Simulation summary

Calculations on Y9In3O2 (P-3m1) with r²SCAN yield a mean atomic volume of 24 Å³/atom. With PBEsol, we obtain for RuPd2NiGe2 (P-4m2) (+0.5% uniaxial strain along [001]) a mean atomic volume of 14 Å³/atom. With MACE-MPA-0 (machine-learned potential), we obtain for Ni₂Al (Cmc2₁) (at 2.5 GPa) a mean atomic volume of 12 Å³/atom. With rev-vdW-DF2, we obtain for In3GaSe4 (Pm) a mean atomic volume of 29 Å³/atom. Calculations on NbPt3 (Pm-3m) (-0.75% uniaxial strain along [001]) with MACE-MPA-0 (machine-learned potential) yield a mean atomic volume of 16 Å³/atom. In the lab, unstrained NbPt3 (P21/m) shows a volume of 15.35 Å³/atom (diffraction). With PET-OMat-S (machine-learned potential), we obtain for Co₂Fe₃ (C2/m) (+2.4% biaxial strain in the (001) plane) a mean atomic volume of 12 Å³/atom. With r²SCAN, we obtain for Ca₇Sn₆ (Pnma) a mean atomic volume of 31 Å³/atom. With r²SCAN, we obtain for CsHgIrF6 (P312) a mean atomic volume of 21 Å³/atom. Calculations on AgBF4 (Cmcm) with r²SCAN+D3(BJ)-ATM yield a mean atomic volume of 13 Å³/atom. Experimentally, AgBF4 (Pnma) has a volume of 12.09 Å³/atom (diffraction). With r²SCAN, we obtain for Ca₂In₆Ga (Cmmm) a mean atomic volume of 26 Å³/atom. With r²SCAN, we obtain for CaY₂HfSe₆ (Cmcm) a mean atomic volume of 29 Å³/atom. Calculations on Ba₂Pt₄ZnSn₃ (P-4m2) with r²SCAN yield a mean atomic volume of 24 Å³/atom. With PBEsol, we obtain for K₂Au₂I₃Cl (Cm) a mean atomic volume of 49 Å³/atom. With r²SCAN+rVV10, we obtain for Hg₂SeS (P-4m2) a mean atomic volume of 27 Å³/atom. With r²SCAN, we obtain for α-Y2Si2O7 (P-1) a mean atomic volume of 12 Å³/atom. Experiment gives Y2Si2O7 (P-1) a volume of 11.89 Å³/atom (diffraction). With r²SCAN+U+rVV10, we obtain for LiV₂Br₈ (C2/m) a mean atomic volume of 31 Å³/atom. With r²SCAN, we obtain for LaHf₂Zn₃In₆ (C2/m) a mean atomic volume of 21 Å³/atom. With PBEsol, we obtain for Sc3C2 (R-3m) (at 15 GPa) a mean atomic volume of 14 Å³/atom. With r²SCAN, we obtain for NaTaSiO5 (C2/c) a mean atomic volume of 12 Å³/atom. Calculations on La₃LuAl₄O₁₂ (Im-3m) with HSE06 yield a mean atomic volume of 11 Å³/atom. Calculations on MAX-phase Zr₂InN with r²SCAN+rVV10 yield a mean atomic volume of 17 Å³/atom. Calculations on Sn4Se3S (R3m) with HSE06 yield a mean atomic volume of 28 Å³/atom. With r²SCAN, we obtain for GaNb₃N₆ (P-3m1) a mean atomic volume of 12 Å³/atom. Calculations on MoSi₂C₃ (I-4m2) with LDA yield a mean atomic volume of 11 Å³/atom.